Experimental results

When AgMo6S8 (rhombohedral Chevrel phase, R-3, hexagonal axes, 45 atoms per cell) is measured, the unit-cell volume is 812.6 Å³.

Researchers measured Li6UO6 (R-3, hexagonal axes, 39 atoms per cell, single crystal, X-ray diffraction) and found that its unit-cell volume is 449.1 Å³.

When LaYO3 (Pnma, 20 atoms per cell, powder, diffraction) is measured, the unit-cell volume is 305.1 Å³.

Researchers measured SrCaPb (Pnma, Z = 4, diffraction) and found that its unit-cell volume is 430.1 Å³.

Researchers measured NiAsS (cubic, P213, Z = 4) and found that its unit-cell volume is 183.3 Å³.

When LiCu3O3 (P4/mmm, Z = 1, single crystal) is measured, the unit-cell volume is 70.19 Å³.

When KH (rocksalt, Fm-3m, 8 atoms per cell) is measured, the unit-cell volume is 185 Å³.

Researchers measured CaTe (Fm-3m, Z = 4, powder, X-ray diffraction) and found that its unit-cell volume is 255.8 Å³.

Researchers measured Si3N4 (α, P31c, Z = 4) and found that its unit-cell volume is 292.6 Å³.

When Cs2ZrCl6 (Fm-3m, Z = 4, 300 K, powder X-ray diffraction) is measured, the unit-cell volume is 1136 Å³.

When EuMgSi (Pnma, 12 atoms per cell, Guinier powder X-ray diffraction) is measured, the unit-cell volume is 293 Å³.

Researchers measured CuCr2Se4 (spinel, Fd-3m, Z = 8, ceramic) and found that its unit-cell volume is 1104 Å³.

When ErNi2Ge2 (I4/mmm, 10 atoms per cell, powder XRD) is measured, the unit-cell volume is 157.7 Å³.

Researchers measured SrRh2P2 (I4/mmm, 10 atoms per cell, single crystal, 297.9 K, single-crystal X-ray diffraction) and found that its unit-cell volume is 181.6 Å³.

Researchers measured CsO2 (I4/mmm, 6 atoms per cell, diffraction) and found that its unit-cell volume is 147.3 Å³.

When C9H7NOS (P21/c, 76 atoms per cell, 296 K, diffraction) is measured, the unit-cell volume is 783.3 Å³.

When HoNi2B2C (body-centred tetragonal, I4/mmm, 12 atoms per cell, 300 K, neutron powder diffraction profile refinement) is measured, the unit-cell volume is 130.1 Å³.

Researchers measured Ti5Sb3 (Pnma, Z = 4, diffraction) and found that its unit-cell volume is 608 Å³.

Researchers measured Al(FeB)2 (Cmmm, Z = 2, single crystal, 293 K, single-crystal X-ray diffraction) and found that its unit-cell volume is 92.23 Å³.

Researchers measured CdTeO3 (Pnma, Z = 16, 293 K, diffraction) and found that its unit-cell volume is 1196 Å³.

Researchers measured TiH10C4Cl4O2 (I-42d, 168 atoms per cell, 150 K, diffraction) and found that its unit-cell volume is 2135 Å³.

When KAgF3 (Pnma, 20 atoms per cell, powder, X-ray diffraction) is measured, the unit-cell volume is 321.9 Å³.

Researchers measured Li2CoS2O8 (Pbca, Z = 8, 298 K, diffraction) and found that its unit-cell volume is 1149 Å³.

Researchers measured ZnS (8H, P63mc, 16 atoms per cell) and found that its unit-cell volume is 315.4 Å³.